DFT results

With r2SCAN+U, we obtain for Co2 F6 Ni1 (space group #136) a band-gap shift per unit pressure of -13.9 meV/GPa, a theoretical dE_g/d ln V of 1.64 eV, a theoretical direct-gap volume deformation potential aV of 1.53 eV, a d ln M/d ln V of 0.06 and a bulk modulus −V(∂P/∂V) of 118 GPa.

With r2SCAN+U, we obtain for lithium nickel oxide (space group #12) a band-gap shift per unit pressure of -2.2 meV/GPa, a theoretical dE_g/d ln V of 0.29 eV, a theoretical direct-gap volume deformation potential aV of -0.62 eV, a d ln M/d ln V of 0.62 and a bulk modulus −V(∂P/∂V) of 132 GPa.

Calculations on CaBiO3 (space group R3) with r2SCAN yield a band-gap shift per unit pressure of 28.2 meV/GPa, a theoretical dE_g/d ln V of -2.81 eV, a theoretical direct-gap volume deformation potential aV of -3.08 eV and a bulk modulus −V(∂P/∂V) of 99.6 GPa.

With r2SCAN, we obtain for Cu2 Ga1 O7 Sr2 Tb1 (space group #46) (remark: 4f levels left out; 4f moments left out) a band-gap shift per unit pressure of 1.9 meV/GPa, a theoretical dE_g/d ln V of -0.23 eV, a theoretical direct-gap volume deformation potential aV of -0.43 eV, a d ln M/d ln V of 0.19 and a bulk modulus −V(∂P/∂V) of 125 GPa.

Calculations on (C4H8N10)Cl2·2H2O (space group #2) with r2SCAN+rVV10 yield a band-gap shift per unit pressure of -5.6 meV/GPa, a theoretical dE_g/d ln V of 0.10 eV, a theoretical direct-gap volume deformation potential aV of -0.17 eV and a bulk modulus −V(∂P/∂V) of 17.5 GPa.

Calculations on O9 Rb6 Te2 (space group #15) with r2SCAN yield a band-gap shift per unit pressure of 27.1 meV/GPa, a theoretical dE_g/d ln V of -0.82 eV, a theoretical direct-gap volume deformation potential aV of -0.82 eV and a bulk modulus −V(∂P/∂V) of 30.3 GPa.

With r2SCAN, we obtain for tribarium silicate (space group #140) a band-gap shift per unit pressure of -25.4 meV/GPa, a theoretical dE_g/d ln V of 2.11 eV, a theoretical direct-gap volume deformation potential aV of 2.09 eV and a bulk modulus −V(∂P/∂V) of 83.1 GPa.

With r2SCAN, we obtain for boron carbide (space group #8) a band-gap shift per unit pressure of -2.8 meV/GPa, a theoretical dE_g/d ln V of 0.69 eV, a theoretical direct-gap volume deformation potential aV of -0.64 eV and a bulk modulus −V(∂P/∂V) of 245 GPa. Experimentally, B4C (R-3m) has a bulk modulus of 255 GPa.

Calculations on Ca2 Ir1 O5 Sr1 (space group #71) with r2SCAN yield a band-gap shift per unit pressure of -6.8 meV/GPa, a theoretical dE_g/d ln V of 0.94 eV, a theoretical direct-gap volume deformation potential aV of 0.76 eV, a d ln M/d ln V of 1.72 and a bulk modulus −V(∂P/∂V) of 138 GPa.

With r2SCAN, we obtain for K1 Na1 O7 S2 (space group #2) a band-gap shift per unit pressure of 123 meV/GPa, a theoretical dE_g/d ln V of -3.19 eV, a theoretical direct-gap volume deformation potential aV of -3.45 eV and a bulk modulus −V(∂P/∂V) of 25.9 GPa.

Calculations on F5 Mn1 (space group #4) with r2SCAN+U+rVV10 yield a band-gap shift per unit pressure of -102 meV/GPa, a theoretical dE_g/d ln V of 1.53 eV, a theoretical direct-gap volume deformation potential aV of 1.53 eV, a d ln M/d ln V of -0.29 and a bulk modulus −V(∂P/∂V) of 15.0 GPa.

With r2SCAN, we obtain for hardystonite (Ca2ZnSi2O7) a band-gap shift per unit pressure of 32.4 meV/GPa, a theoretical dE_g/d ln V of -3.24 eV, a theoretical direct-gap volume deformation potential aV of -1.61 eV and a bulk modulus −V(∂P/∂V) of 99.8 GPa.

Calculations on Ca1 Cs4 F12 Mg3 (space group #166) with r2SCAN yield a band-gap shift per unit pressure of 152 meV/GPa, a theoretical dE_g/d ln V of -7.67 eV, a theoretical direct-gap volume deformation potential aV of -7.93 eV and a bulk modulus −V(∂P/∂V) of 50.4 GPa.

With r2SCAN+rVV10, we obtain for As1 Ca2 I1 (space group #166) a band-gap shift per unit pressure of -84.3 meV/GPa, a theoretical dE_g/d ln V of 2.97 eV, a theoretical direct-gap volume deformation potential aV of 2.54 eV and a bulk modulus −V(∂P/∂V) of 35.2 GPa.

With r2SCAN, we obtain for Ge3Si13 (space group P1) a band-gap shift per unit pressure of -17.6 meV/GPa, a theoretical dE_g/d ln V of 1.63 eV, a theoretical direct-gap volume deformation potential aV of 1.36 eV and a bulk modulus −V(∂P/∂V) of 92.4 GPa.

With r2SCAN+U, we obtain for Ba4 Co1 O10 Ti2 (space group #64) a band-gap shift per unit pressure of -21.5 meV/GPa, a theoretical dE_g/d ln V of 2.24 eV, a theoretical direct-gap volume deformation potential aV of 2.26 eV, a d ln M/d ln V of 0.77 and a bulk modulus −V(∂P/∂V) of 104 GPa.

Calculations on Cu2 O19 Rb2 Si8 (space group #11) with r2SCAN yield a band-gap shift per unit pressure of 4.1 meV/GPa, a theoretical dE_g/d ln V of -0.14 eV, a theoretical direct-gap volume deformation potential aV of -0.18 eV, a d ln M/d ln V of -0.01 and a bulk modulus −V(∂P/∂V) of 32.9 GPa.

With r2SCAN+U, we obtain for Fe3 O24 P6 Sb1 Sr2 (space group #146) a band-gap shift per unit pressure of 24.2 meV/GPa, a theoretical dE_g/d ln V of -1.18 eV, a theoretical direct-gap volume deformation potential aV of -1.18 eV, a d ln M/d ln V of 0.00 and a bulk modulus −V(∂P/∂V) of 48.8 GPa.

With r2SCAN, we obtain for Hf1 O6 Pt1 Sr2 (space group #225) a band-gap shift per unit pressure of 27.1 meV/GPa, a theoretical dE_g/d ln V of -5.01 eV, a theoretical direct-gap volume deformation potential aV of -5.03 eV and a bulk modulus −V(∂P/∂V) of 185 GPa.

With r2SCAN, we obtain for Mg1 S3 Zn2 (space group #36) a band-gap shift per unit pressure of 69.0 meV/GPa, a theoretical dE_g/d ln V of -4.93 eV, a theoretical direct-gap volume deformation potential aV of -4.93 eV and a bulk modulus −V(∂P/∂V) of 71.4 GPa.

Calculations on strontium hypophosphite (space group #15) with r2SCAN+rVV10 yield a band-gap shift per unit pressure of -8.7 meV/GPa, a theoretical dE_g/d ln V of 0.16 eV, a theoretical direct-gap volume deformation potential aV of -0.17 eV and a bulk modulus −V(∂P/∂V) of 18.1 GPa.

Calculations on pyrite-type CdS2 with r2SCAN yield a band-gap shift per unit pressure of 16.2 meV/GPa, a theoretical dE_g/d ln V of -1.08 eV, a theoretical direct-gap volume deformation potential aV of -2.09 eV and a bulk modulus −V(∂P/∂V) of 67.0 GPa.

Calculations on cesium ferrate (space group #62) with r2SCAN+U yield a band-gap shift per unit pressure of -0.6 meV/GPa, a theoretical dE_g/d ln V of 0.01 eV, a theoretical direct-gap volume deformation potential aV of -0.01 eV, a d ln M/d ln V of 0.06 and a bulk modulus −V(∂P/∂V) of 26.0 GPa.

Calculations on K3 Nd1 O8 P2 (space group #11) with r2SCAN (remark: 4f levels left out) yield a band-gap shift per unit pressure of 36.8 meV/GPa, a theoretical dE_g/d ln V of -2.08 eV, a theoretical direct-gap volume deformation potential aV of -2.06 eV and a bulk modulus −V(∂P/∂V) of 56.4 GPa.

Calculations on Er4 F1 Na5 O16 Si4 (space group #82) with r2SCAN (remark: 4f levels left out) yield a band-gap shift per unit pressure of 59.4 meV/GPa, a theoretical dE_g/d ln V of -7.33 eV, a theoretical direct-gap volume deformation potential aV of -7.67 eV and a bulk modulus −V(∂P/∂V) of 123 GPa.

Calculations on ordered TiPtGe0.5Si0.5 (space group #6) with r2SCAN yield a band-gap shift per unit pressure of 4.3 meV/GPa, a theoretical dE_g/d ln V of -0.74 eV, a theoretical direct-gap volume deformation potential aV of -0.80 eV and a bulk modulus −V(∂P/∂V) of 173 GPa.

Calculations on magnesium sesquicarbide (space group #12) with r2SCAN yield a band-gap shift per unit pressure of 18.8 meV/GPa, a theoretical dE_g/d ln V of -2.13 eV, a theoretical direct-gap volume deformation potential aV of -3.33 eV and a bulk modulus −V(∂P/∂V) of 113 GPa. In experiments on Mg2C3 (C2/m), the bulk modulus is 103 GPa (powder, X-ray diffraction in a diamond anvil cell).

With r2SCAN, we obtain for Ba3 Cl4 Li2 O7 V2 (space group #12) a band-gap shift per unit pressure of -5.7 meV/GPa, a theoretical dE_g/d ln V of 0.28 eV, a theoretical direct-gap volume deformation potential aV of 0.59 eV and a bulk modulus −V(∂P/∂V) of 49.8 GPa.

With r2SCAN+rVV10, we obtain for vacancy-ordered double perovskite potassium hexachlorotitanate a band-gap shift per unit pressure of -37.0 meV/GPa, a theoretical dE_g/d ln V of 0.77 eV, a theoretical direct-gap volume deformation potential aV of 0.80 eV and a bulk modulus −V(∂P/∂V) of 20.8 GPa.

With r2SCAN, we obtain for KHoBeF6 (space group P21/m) (remark: 4f levels left out) a band-gap shift per unit pressure of 85.3 meV/GPa, a theoretical dE_g/d ln V of -4.33 eV, a theoretical direct-gap volume deformation potential aV of -5.45 eV and a bulk modulus −V(∂P/∂V) of 50.7 GPa.

Calculations on Ba1 Pd1 Se2 (space group #63) with r2SCAN+rVV10 yield a band-gap shift per unit pressure of -100 meV/GPa, a theoretical dE_g/d ln V of 4.22 eV, a theoretical direct-gap volume deformation potential aV of 4.19 eV and a bulk modulus −V(∂P/∂V) of 42.1 GPa.

With r2SCAN, we obtain for Ga1 Nb1 O6 Sr2 (space group #225) a band-gap shift per unit pressure of 15.0 meV/GPa, a theoretical dE_g/d ln V of -2.69 eV, a theoretical direct-gap volume deformation potential aV of -2.69 eV and a bulk modulus −V(∂P/∂V) of 180 GPa.